According to r2SCAN, hafnium silicide (Hf$_{2}$Si) [I4/mcm, No. 140] (-1.2% (001) biaxial strain) has a lattice constant a of 6.481 Å, a lattice constant c of 5.202 Å, a density of 11.71 g/cm³, a mean distance to the nearest neighbour of 2.714 Å, a shortest distance from Hf to its first shell of neighbours of 2.770 Å and a longest distance from Hf to its first shell of neighbours of 3.459 Å. In the lab, unstrained Hf2Si (C16, I4/mcm) shows a density of 11.7 g/cm³ (X-ray density). In the lab, unstrained Hf2Si (tetragonal, I4/mcm) shows a = 6.48, c = 5.21 Å.
According to r²SCAN+D3(BJ), C$_{4}$H$_{5}$F$_{2}$NO$_{2}$ [P2$_{1}$/c, No. 14] (under 4.5 GPa pressure) has a lattice constant a of 8.786 Å, a lattice constant b of 4.841 Å, a lattice constant c of 9.971 Å, a density of 2.154 g/cm³, a mean distance to the nearest neighbour of 1.175 Å and a shortest distance from C to its first shell of neighbours of 1.081 Å. Experiment gives C4H5F2NO2 (P21/c) a = 9.27, b = 5.338, c = 10.816 Å (single crystal, 293 K, single-crystal X-ray diffraction, on the paper's own axes).
According to r2SCAN, TaIrRhZn [I-4m2] (+1.5% uniaxial strain along [001]) has a lattice constant a of 4.077 Å, a lattice constant c of 7.077 Å, a density of 15.28 g/cm³, a mean distance to the nearest neighbour of 2.699 Å, a shortest distance from Rh to its first shell of neighbours of 2.699 Å and a longest distance from Rh to its first shell of neighbours of 2.883 Å.
According to r2SCAN, ScInN2 [P4/nmm] has a lattice constant a of 3.246 Å, a lattice constant c of 9.181 Å, a density of 6.448 g/cm³, a mean distance to the nearest neighbour of 2.249 Å, a shortest distance from N to its first shell of neighbours of 2.203 Å and a longest distance from N to its first shell of neighbours of 2.344 Å.
According to r2SCAN, Ba2Y2LiAg3 [I4mm] (-0.5% uniaxial strain along [001]) has a lattice constant a of 5.426 Å, a lattice constant c of 15.71 Å, a density of 5.623 g/cm³, a mean distance to the nearest neighbour of 3.183 Å, a shortest distance from Ag to its first shell of neighbours of 3.045 Å and a longest distance from Ag to its first shell of neighbours of 3.840 Å.
At the r²SCAN+rVV10 level, B1 LaP shows a lattice constant a of 6.050 Å. Measurements on it find a = 6.01 Å (rock-salt).
At the r2SCAN level, hafnium tantalum germanide (HfTa$_{3}$Ge$_{2}$) [Fmm2, No. 42] shows a lattice constant a of 5.232 Å, a lattice constant b of 8.939 Å, a lattice constant c of 8.850 Å, a density of 13.90 g/cm³, a mean distance to the nearest neighbour of 2.673 Å and a mean distance from Ge to its 10 nearest neighbours of 2.687 Å.
At the BEEF-vdW level, Nd3Ni13B2 [P6/mmm] shows a lattice constant a of 5.066 Å and a lattice constant c of 11.023 Å. Experiment gives it a = 5.026, c = 10.959 Å (298 K).
According to r2SCAN, platinum selenide (PtSe) [P4$_{2}$/mmc, No. 131] has a lattice constant a of 3.670 Å, a lattice constant c of 6.433 Å, a density of 10.50 g/cm³, a mean distance to the nearest neighbour of 2.440 Å and a mean distance from Se to its 4 nearest neighbours of 2.440 Å.
At the PBEsol level, VFeF6 [R-3] (-2% biaxial strain in the (0001) plane) shows a lattice constant a of 5.239 Å, a lattice constant c of 13.38 Å, a density of 3.459 g/cm³, a mean distance to the nearest neighbour of 1.884 Å, a shortest distance from F to its first shell of neighbours of 1.871 Å and a longest distance from F to its first shell of neighbours of 1.970 Å.
At the r²SCAN+D3(BJ) level, Al2 Br3 P3 Si2 [P31m, No. 157] shows a lattice constant a of 6.511 Å, a lattice constant c of 7.295 Å, a density of 2.745 g/cm³, a mean distance to the nearest neighbour of 2.232 Å and a mean spacing of the layers of 7.295 Å.
At the r2SCAN level, Sn substituting for Ga in Mg2Cu3Ga [P63/mmc] (16.7% Sn) shows a lattice constant a of 5.053 Å, a lattice constant c of 8.010 Å, a mean distance from the doped site to its 6 nearest neighbours of 2.595 Å and a change in volume per atom of 1.733 %.
At the vdW-DF2 level, EuCdGeS4 [Ama2] shows a lattice constant a of 10.487 Å, a lattice constant b of 10.485 Å and a lattice constant c of 6.682 Å.
According to PBEsol, a slab cut parallel to the (100) plane of cerium cobalt germanide (CeCoGe$_{3}$) (ca. 11 Å thick) has a lattice constant a of 4.253 Å, a lattice constant b of 9.633 Å, a mean distance to the nearest neighbour of 2.428 Å and a height between the outermost atoms of 8.763 Å.
According to PBEsol, Cr$_{2}$Co$_{3}$ intermetallic [I4/mmm, No. 139] (under 5 GPa pressure) has a lattice constant a of 2.427 Å, a lattice constant c of 17.23 Å, a density of 9.189 g/cm³, a mean distance to the nearest neighbour of 2.426 Å, a shortest distance from Cr to its first shell of neighbours of 2.427 Å and a longest distance from Cr to its first shell of neighbours of 2.437 Å.
According to r²SCAN+D3(BJ), ZrSn2S2Se4 [C2/m] (at 2 GPa) has a lattice constant a of 13.67 Å, a lattice constant b of 3.726 Å, a lattice constant c of 8.622 Å, a density of 5.501 g/cm³, a mean distance to the nearest neighbour of 2.625 Å and a shortest distance from Zr to its first shell of neighbours of 2.678 Å.